Simulation summary

amorphous zinc tin gallium indium oxide (Zn$_{0.42}$Sn$_{0.31}$Ga$_{0.22}$In$_{0.05}$O$_{1.445}$) / r2SCAN+rVV10 (remark: a learned potential made the glass) / Cahill-Watson-Pohl minimum thermal conductivity at T = 300 K 0.99 W m⁻¹ K⁻¹ / high-temperature minimum thermal conductivity (Cahill model) 1.1 W m⁻¹ K⁻¹ / longitudinal acoustic velocity 5.31 km s⁻¹ / transverse elastic wave velocity 2.66 km s⁻¹
(210) ordered Ga$_{0.25}$Al$_{0.75}$As surface in #215, terminated by Ga (out of GaAl) over half a plane of As, half a plane of Al and 2 As, from the bulk band edges / DFT-HSE06 / surface ionisation energy 5.3 eV
Mg$_{2}$Hg$_{3}$Se$_{3}$Te$_{2}$ in #160, +1.5% isotropic strain within the (0001) plane / DFT-PBEsol (remark: without LO-TO splitting) / highest-frequency Γ mode without LO–TO splitting 295 1/cm
CaY$_{3}$Al$_{8}$ in #160 / DFT-r2SCAN / elastic constant C$_{11}$ 157 GPa / elastic constant C$_{12}$ 38.7 GPa / elastic constant C$_{13}$ 40.6 GPa / elastic constant C$_{33}$ 155 GPa / elastic constant C$_{44}$ 63.6 GPa / elastic constant C$_{14}$ 6.1 GPa
Ag$_{12}$Zn$_{3}$Al in #123 / DFT-r2SCAN / lightness (L*) 91 / a* coordinate in CIELAB color space 0.00 / b* 3 / C* 3
Cu$_{2}$AuF$_{8}$ in #2 / r2SCAN+U+rVV10 / EFG V$_{zz}$ (Cu) -13.1 ×10²¹ V/m² / EFG asymmetry parameter η at the Cu site 0.56 / Cu NQCC (absolute value) 69.9 MHz / frequency of the uppermost Cu NQR line 36.8 MHz
Ti$_{5}$HgB$_{8}$ in #187 / DFT-r2SCAN / D$_{calc}$ 6.25 g cm⁻³ / E$_{hull}$ (compound itself excluded from the hull) 2 meV atom⁻¹ / cohesive energy per atom 6.22 eV atom⁻¹ / N(E$_{F}$) 0.20 per eV per atom
HfCuGe in #62 / DFT-r2SCAN / EFG V$_{zz}$ (Hf) -9.79 ×10²¹ V/m² / EFG asymmetry parameter η at the Hf site 0.56 / Hf NQCC (absolute value) 798 MHz / frequency of the uppermost Hf NQR line 165 MHz / EFG V$_{zz}$ (Cu) 1.50 ×10²¹ V/m² / EFG asymmetry parameter η at the Cu site 0.66
Ca2Zn7Al in P-4m2 / DFT-r2SCAN / energy width ΔE of the hyperbolic window 0.00 eV / average imaginary part of the interband relative permittivity (800–2500 nm) 28
Cu2CdGeSeS3 in Cm, (11-2) surface, ending in Se over Ge, from the bulk band edges / DFT-HSE06 / surface electron affinity (EA) 4.3 eV
Sr3PtGa3 in C2/m / DFT-r2SCAN / density of electronic states at ε$_{F}$ 0.48 per eV per atom
La$_{3}$Mg$_{7}$Ag$_{4}$ in #12 / DFT-r2SCAN / energy width ΔE of the hyperbolic window 0.00 eV / average imaginary part of the interband relative permittivity (800–2500 nm) 47
(100) HfWO$_{4}$ surface in #129, 7.1 Å thin film / DFT-PBEsol (remark: doubtful: the cells may differ in a second way, such as a distortion that only some of them made, so their differences needn't come from the stated change) / workfunction 3.6 eV
Ca$_{3}$Ag$_{4}$Si$_{3}$ in #8 / DFT-r2SCAN / average volume per atom 22 Å³/atom
BaPtCu2 in R3m / DFT-r2SCAN / energy width ΔE of the hyperbolic window 0.00 eV / average imaginary part of the interband relative permittivity (800–2500 nm) 19
GdGa$_{0.75}$Sc$_{0.25}$O$_{3}$ in #62, random-alloy phase / DFT-r2SCAN / average volume per atom 12 Å³/atom
Cu$_{9}$Al$_{27}$As$_{18}$Se$_{17}$S in #25 / r2SCANh / theoretical band gap 2.0 eV
PtSSe in #12, -1.2% isotropic strain within the (100) plane / DD-RSH-CAM / theoretical band gap 1.1 eV
Ni$_{3}$Sn in #194, -1% strain applied along the [0001] axis / MACE-MPA-0 (machine-learned potential) / average volume per atom 13 Å³/atom [lab value: unstrained Ni3Sn (P63/mmc): volume = 12.89 Å³/atom (diffraction)]
Sr2Pd5In4 in Fmmm / DFT-r2SCAN / avg. Bader vol. (Sr) 20.5 Å³ / avg. Bader vol. (Pd) 24.2 Å³ / avg. Bader vol. (In) 22.1 Å³
VGe in P213 / DFT-r2SCAN / a-axis lattice constant 4.842 Å / D$_{calc}$ 7.229 g cm⁻³ / mean NN distance 2.447 Å / mean bond length at the Ge site for 13-fold coordination 2.780 Å
ZnMoF$_{5}$ in #14 / r2SCAN+U shifted to the HSE06 gap / long-wavelength refractive index 1.57 / high-frequency dielectric constant 2.47 / index of refraction n for 589 nm light 1.59 / long-wavelength birefringence 0.018 / optical anisotropy Δn (589 nm) 0.017 / constringence 52
Rb2Nb3O5Cl7 in C2/c / DFT-r2SCAN / energy above the ground-state hull 0.0 meV atom⁻¹ / cohesive energy per atom 4.92 eV atom⁻¹ / D$_{calc}$ 3.28 g cm⁻³
Ba$_{2}$CePaS$_{6}$ in #14 / r2SCAN+rVV10 / Ce atomic magnetic moment μ(Ce) 0.99 Bohr magnetons
MoZnAl$_{2}$ in #119 / HISS / frequency of the lowest Γ-point optical mode (negative values denote imaginary frequencies) 167.1 1/cm
RbSm$_{2}$CuS$_{4}$ in #63 / DFT-r2SCAN / formation enthalpy -1.9 eV atom⁻¹
Y$_{2}$MgPd$_{3}$Al$_{4}$ in #115 / DFT-r2SCAN / ħω_p 5.02 eV / rms band velocity at the Fermi level 5.31 ×10⁵ m/s / product of resistivity and mean free path 11.1 ×10⁻¹⁶ Ω m² / minimum unscreened plasma frequency 2.92 eV / Drude plasma energy (maximum over directions) 5.80 eV / ρλ along the most favorable axis 8.33 ×10⁻¹⁶ Ω m²
AgGe$_{2}$As$_{3}$ in #9, calculated at 300 K / DFT-r2SCAN / median mean free path of heat carriers 120 nm / median phonon group velocity (heat-carrying modes) 2.1 km s⁻¹ / median phonon scattering time for heat-carrying modes 48 ps
In$_{4}$Sn$_{2}$Bi in #139 / DFT-r2SCAN / theoretical band gap 0.0 eV
BaSc2Te4 in Pnma, interstitial Te / r2SCAN+rVV10 with HSE06 band edges (remark: further charges may be stable) / E(0/−2) - E$_{VBM}$ 1.00 eV / E$_{CBM}$ - E(0/−2) 0.04 eV
Al3PAs2 in P63mc / DFT-PBEsol / static ε$_{r}$ 11
TaSn$_{3}$S$_{2}$Se$_{6}$ in #156, at 1.5 GPa / HSE06+D3(BJ) / density of states within about 0.4 eV of the Fermi energy 0.143 states/eV per atom